With GGA-PBEsol, we obtain for rock-salt thallium(I) bromide (Fm-3m, No. 225) a volume of 35.1 Å³/atom. As measured, TlBr (Pm-3m) has a volume of 31.52 Å³/atom (diffraction).
With GFN1-xTB (tight binding), we obtain for orthorhombic Ti3ZrN4 (Cmmm, No. 65) (+1.6% biaxial strain parallel to (001)) a volume of 9.5 Å³/atom.